Computed values

compound & space group & observed & method & remark & result \\
\hline
La2CuZn4Si3 & P-4m2 & - & r2SCAN & - & energy above the convex hull 57 meV/atom; atomization energy per atom 3.64 eV atom⁻¹; Fermi-level density of states 0.20 per eV per atom; unenhanced Sommerfeld coefficient γ 4.6 mJ/(mol K²); density 6.23 g/cm3 \\
Sc$_{8}$Ag$_{2}$Zn & C2/m & - & r2SCAN & - & energy above the convex hull 26 meV/atom; atomization energy per atom 3.75 eV atom⁻¹; Fermi-level density of states 0.41 per eV per atom; unenhanced Sommerfeld coefficient γ 10.8 mJ/(mol K²); density 4.39 g/cm3 \\
MnRu$_{2}$Li & Fm$\bar{3}$m & - & PBEsol+DMFT & not the ground state & coefficient of the T-linear term in the electronic heat capacity 23.372 mJ/(mol K²) \\
Rh3Pt5 & I-4m2 & - & r2SCAN & - & energy above the convex hull 6 meV/atom; atomization energy per atom 5.61 eV atom⁻¹; Fermi-level density of states 1.60 per eV per atom; unenhanced Sommerfeld coefficient γ 30.24 mJ/(mol K²); density 18.05 g/cm3; cohesive energy including spin-orbit coupling 5.21 eV atom⁻¹ \\
CaCeI$_{4}$ & P2/m & - & r2SCAN+rVV10 & - & energy above the convex hull 57 meV/atom; atomization energy per atom 3.71 eV atom⁻¹; Fermi-level density of states 0.48 per eV per atom; unenhanced Sommerfeld coefficient γ 6.78 mJ/(mol K²); density 4.60 g/cm3; DFT+SOC formation energy -1.622 eV atom⁻¹ \\
Mn (manganese) & R3c & Mn (I-43m): cohesive energy = 281 kJ/mol (atomisation enthalpy); Mn (body-centred cubic): density = 7.43 g/cm³; Mn (cubic): Sommerfeld coefficient = 14 mJ/(mol K²) & r2SCAN & - & energy above the convex hull 64 meV/atom; atomization energy per atom 3.16 eV atom⁻¹; Fermi-level density of states 0.55 per eV per atom; unenhanced Sommerfeld coefficient γ 1.30 mJ/(mol K²); density 6.38 g/cm3 \\
Zr$_{3}$CoIr & C2/m & - & r2SCAN & - & energy above the convex hull 147 meV/atom; atomization energy per atom 6.22 eV atom⁻¹; Fermi-level density of states 0.86 per eV per atom; unenhanced Sommerfeld coefficient γ 10.15 mJ/(mol K²); density 9.26 g/cm3; DFT+SOC formation energy -0.441 eV atom⁻¹ \\
CaIr$_{4}$Si$_{3}$ & P4/mmm & - & r2SCAN & - & energy above the convex hull 37 meV/atom; atomization energy per atom 6.42 eV atom⁻¹; Fermi-level density of states 0.33 per eV per atom; unenhanced Sommerfeld coefficient γ 6.24 mJ/(mol K²); density 11.67 g/cm3; DFT+SOC formation energy -0.824 eV atom⁻¹ \\
Ni$_{3}$Sn$_{4}$ with 2 of 12 Sn atoms replaced by In & - & - & r2SCAN & - & volume change on formation from the elements -12.0 %; heat of formation -0.235 eV/atom; energy above competing phases 0.0079 eV/atom \\
La$_{2}$CuAu$_{4}$Al$_{3}$ & P$\bar{4}$m2 & - & r2SCAN & - & energy above the convex hull 41 meV/atom; atomization energy per atom 4.34 eV atom⁻¹; Fermi-level density of states 0.48 per eV per atom; unenhanced Sommerfeld coefficient γ 11.2 mJ/(mol K²); density 9.76 g/cm3; DFT+SOC formation energy -0.746 eV atom⁻¹ \\
In$_{3}$Sb$_{2}$ & P$\bar{3}$m1 & - & r2SCAN+rVV10 & - & energy above the convex hull 131 meV/atom; atomization energy per atom 2.74 eV atom⁻¹; Fermi-level density of states 0.33 per eV per atom; unenhanced Sommerfeld coefficient γ 3.95 mJ/(mol K²); density 6.44 g/cm3; DFT+SOC formation energy -0.028 eV atom⁻¹ \\
LaTi2InC & P4/mmm & - & PBEsol+DMFT & - & coefficient of the T-linear term in the electronic heat capacity 23.065 mJ/(mol K²) \\
Ce$_{2}$YRu$_{2}$ & C2/c & - & r2SCAN & - & energy above the convex hull 12 meV/atom; atomization energy per atom 5.36 eV atom⁻¹; Fermi-level density of states 1.07 per eV per atom; unenhanced Sommerfeld coefficient γ 12.60 mJ/(mol K²); density 8.39 g/cm3 \\
Ba$_{2}$CuO$_{3}$ & Immm & - & PBEsol+DMFT & - & coefficient of the T-linear term in the electronic heat capacity 1.986 mJ/(mol K²) \\
Ni$_{13}$In$_{9}$(s) & - & - & r2SCAN & - & volume change on formation from the elements -14.57 %; heat of formation -268.0 kJ/mol; energy above competing phases 118.4 kJ/mol; elastic modulus (E) 142.500 GPa; K 141.0 GPa; modulus of elasticity in shear 53.5 GPa \\
CaYCuTeS$_{2}$ & Cmcm & - & r2SCAN & - & phonon entropy at 50 K 23.4 J/(mol K); phonon entropy at 100 K 72.6 J/(mol K); phonon entropy at 200 K 153.0 J/(mol K); phonon entropy at 298 K 207.6 J/(mol K); phonon entropy at 600 K 309.0 J/(mol K); phonon entropy at 1000 K 384.6 J/(mol K) \\
ZrTaNb$_{2}$N$_{4}$ & Pmm2 & - & PBEsol+DMFT & - & coefficient of the T-linear term in the electronic heat capacity 6.808 mJ/(mol K²) \\
NiPt & Pmma & Pt0.5Ni0.5 (alloy, disordered fcc, Fm-3m): Sommerfeld coefficient = 12.81 mJ/(mol K²) (polycrystal, disordered, low-temperature specific heat) & PBEsol+DMFT & - & coefficient of the T-linear term in the electronic heat capacity 17.748 mJ/(mol K²) \\
orthorhombic platinum dibismuthide (PtBi2) & - & density = 13.34 g/cm³ (pararammelsbergite, 298 K); PtBi2 (Pa-3): Sommerfeld coefficient = 2.001 mJ/(mol K²) (by relaxation calorimetry, on a single crystal) & r2SCAN+rVV10 & - & energy above the convex hull 0.0 meV/atom; atomization energy per atom 4.01 eV atom⁻¹; Fermi-level density of states 0.23 per eV per atom; unenhanced Sommerfeld coefficient γ 1.62 mJ/(mol K²); density 13.11 g/cm3; DFT+SOC formation energy -0.195 eV atom⁻¹ \\
YPtZn2Ga & Imm2 & - & r2SCAN & - & energy above the convex hull 77 meV/atom; atomization energy per atom 3.81 eV atom⁻¹; Fermi-level density of states 0.46 per eV per atom; unenhanced Sommerfeld coefficient γ 5.45 mJ/(mol K²); density 8.88 g/cm3; DFT+SOC formation energy -0.679 eV atom⁻¹ \\
AlSiBO$_{x}$N$_{y}$ glass (Al:Si:B = 63:32:5, O:N = 67:33) & - & - & r2SCAN+rVV10 & a learned potential made the glass & vibrational contribution to the entropy at 300 K 1.49 k_B per atom; energy of zero-point motion 99.5 meV/atom \\
Ba$_{2}$Nb$_{3}$O$_{8}$ & C2/m & - & PBEsol+DMFT & - & coefficient of the T-linear term in the electronic heat capacity 17.47 mJ/(mol K²) \\
MgGa$_{4}$Al$_{4}$ & I4/mmm & - & r2SCAN & - & energy above the convex hull 116 meV/atom; atomization energy per atom 2.99 eV atom⁻¹; Fermi-level density of states 0.36 per eV per atom; unenhanced Sommerfeld coefficient γ 7.65 mJ/(mol K²); density 4.45 g/cm3 \\
CaIrAl6 & P4/mmm & - & r2SCAN & - & energy above the convex hull 72 meV/atom; atomization energy per atom 4.31 eV atom⁻¹; Fermi-level density of states 0.33 per eV per atom; unenhanced Sommerfeld coefficient γ 6.16 mJ/(mol K²); density 4.25 g/cm3; DFT+SOC formation energy -0.462 eV atom⁻¹ \\